First-principles data

- K2NiF4-type cesium tetrachlorocadmate (No. 139): WC theoretical band gap 3.0 eV; vs experiment: Cs2CdCl4 (Ruddlesden-Popper n=1, I4/mmm): optical gap 4.91 eV (nanostructure, 11 nm, diffuse reflectance UV-vis)
- Cs2HfTe3 (C2/m): r2SCAN+rVV10 average volume per atom 48 Å³ per atom